Task: estimate the PBE0 result for zinc-blende CdS (F-43m).
Answer: aggregate shear modulus 18.7 GPa, Young's modulus (isotropic average) 50.8 GPa, isotropic Poisson's ratio 0.359, single-crystal elastic constant C11 74.1 GPa, single-crystal elastic constant C12 53.0 GPa and single-crystal elastic constant C13 53.0 GPa
Experimentally, CdS (P63mc) has a Young's modulus of 42 GPa and a Poisson's ratio of 0.364 (isotropic average of measured elastic constants). Experimentally, CdS (hexagonal, P63mc) has a shear modulus of 15 GPa (293 K, polycrystal average from single-crystal data).